When CuPtPS2 [Cmc21] is calculated with r²SCAN (remark: without LO-TO splitting), the top zone-centre optical mode is 481 cm⁻¹. We ran r²SCAN on Nd8Ti8O19Se9 [P4/mmm] (remark: without LO-TO splitting) and found that its top zone-centre optical mode is 1017 cm⁻¹. As measured, LiCl (Fm-3m) has a highest zone-centre phonon of 201 cm⁻¹ (film, far-infrared transmission). We ran GGA-PBEsol on rock-salt lithium chloride [Fm-3m] (remark: without LO-TO splitting) and found that its top zone-centre optical mode is 223 cm⁻¹.